Simulation summary

With r²SCAN+D3(BJ), we obtain for a two-dimensional structure of SbTeCl (P3m1) (3 layers) a cleavage energy of 0.4 J/m^2.

Calculations on Ga (R-3m) (at 3 GPa) with HSE06 yield a frequency of the lowest Γ-point optical mode (negative values denote imaginary frequencies) of 33.12 cm⁻¹.

With r²SCAN+rVV10, we obtain for neutral Ca_i in CaCoGa4 (P2_1/m) (24-atom cell, from the pure elements) (remark: doubtful: it includes the strain energy of another functional's geometry) an energy of formation of 1.2 eV.

Calculations on Sc4GeS2 (Cmcm) with r²SCAN yield a product of resistivity and electron mean free path along the least favourable axis of 30.0 ×10⁻¹⁶ Ω m².

With r²SCAN, we obtain for ZrRuRhSn (F-43m) a magnetisation μ0M of 0.17 T and a spin polarization of the density of states at the Fermi level of 96 %.

With HSE06, we obtain for (N2H6)(AsF3)F2 (Pnn2) a theoretical direct band gap of 7.26 eV.

With r²SCAN, we obtain for MgCr2Pd9 (P4/mmm) a product of resistivity and electron mean free path along the least favourable axis of 17.2 ×10⁻¹⁶ Ω m².

Calculations on Na2AgNpSe4 (P2/m) with r²SCAN yield a D(EF) with spin-orbit interaction of 0.35 per eV per atom.

With r²SCAN, we obtain for CaCu3Ru4O12 (Im-3) an imaginary part of the dielectric constant due to interband transitions at 0.5 eV of 34, an imaginary part of the dielectric constant due to interband transitions at 0.75 eV of 12 and an imaginary part of the dielectric constant due to interband transitions at 1.5 eV of 6.1.

Calculations on TiTe (P-6m2) with PBEsol yield a mean atomic volume of 20 Å^3/atom. In the lab, TiTe (P63/mmc) shows a volume of 20.34 Å³/atom (diffraction).

With PET-OMat-S (machine-learned potential), we obtain for ordered MoSe1.5Te0.5 (P3m1) (remark: doubtful: it includes the strain energy of another functional's geometry) a ΔHf of -0.6 eV atom⁻¹.

Calculations on the (321) surface of Li2MgSi (P-43m) with r²SCAN (remark: perhaps lowered by a distortion) yield an E_surf of 0.8 J/m^2.

Calculations on Fe3NiAs8 (P2/m) with r²SCAN with spin–orbit coupling yield a MAE density of 0.078 MJ/m³ and a magnetic anisotropy ΔE of 0.030 meV per magnetic atom.

Calculations on C10H13NOS (P-1) with r²SCAN+rVV10 yield an incompressibility of 11 GPa.

With r²SCAN shifted to the HSE06 gap, we obtain for YVO4 (Cmcm) a static refractive index n(0) of 1.94, an optical permittivity ε_opt of 3.75, a RI at 589 nm of 1.98, a long-wavelength refractive-index anisotropy of 0.078, a Δn at 589 nm of 0.079 and an Abbe number (νd) of 28. Experimentally, YVO4 (tetragonal, I41/amd) has a size of the birefringence of 0.23 (single crystal, at 589 nm). Experimentally, YVO4 (zircon type, I41/amd) has a refractive index of 1.98 (at 589 nm, synthetic).

With r²SCAN, we obtain for Na2ZnSiS4 (I-4) an energy above the ground-state hull of 17 meV per atom, a cohesive energy per atom of 3.64 eV atom⁻¹ and a D_calc of 2.52 g/cm^3.

With r²SCAN, we obtain for Er2Rh3Ge (R-3m) an incompressibility of 154 GPa.

With r²SCAN with spin–orbit coupling, we obtain for free holes in BiCuMo2O8 (P1) (remark: The undoped crystal's own electrons and holes change the coefficient by 10 μV/K or more up to 10¹⁸ per cm³ at 600 K and up to 10²⁰ at 900 K, and the second set's often at heavier doping and lower temperature too. Those values, of which some even have their sign reversed, hang on the gap, and on giving electrons and holes the same relaxation time. r2SCAN usually makes a gap too narrow. HSE06 gives these bands a gap of 1.65 eV; The holes are so heavy that they may hop rather than move in bands, which the calculation assumes) a thermopower S with 1e+18 carriers/cm³ at 600 K of 612 μV K⁻¹, a thermopower S with 1e+19 carriers/cm³ at 600 K of 574 μV K⁻¹, a thermopower S with 1e+20 carriers/cm³ at 600 K of 377 μV K⁻¹ and a thermopower S with 1e+21 carriers/cm³ at 600 K of 176 μV K⁻¹.

With PBEsol, we obtain for antifluorite Na2O an a-axis length of 5.530 angstrom. In the lab, it shows a = 5.56 Å (cF12).

With r²SCAN, we obtain for SrRh2Sn2 (P4/nmm) a Tc with μ* = 0.10 of 0.39 K and a Tc with μ* = 0.16 of 0.00 K.

With HSE06, we obtain for Pb_P (next to 2 P) in HgP2 (P4_32_12) (1 in 32) a substitutional energy of 1.6 eV.

With r²SCAN+U, we obtain for NiFeCrO4 spinel (P4_122) a main component Vzz of the EFG tensor at Cr of -0.71 ×10²¹ V/m², an electric field gradient asymmetry η at the chromium nucleus of 0.54, a magnitude of the Cr quadrupole coupling constant of 2.58 MHz and a highest NQR transition frequency for Cr of 1.35 MHz.

Calculations on tetragonal YSi2 (001)/ScNiBi (100) with r²SCAN+rVV10 with HSE06 band edges (remark: this method failed a lab check: a barrier's change between two metals on one substrate) yield a φBn of 0.25 eV and a φBp of -0.04 eV.

With r²SCAN, we obtain for TiV3 (Fm-3m) a theoretical energy band gap of 0.0 eV.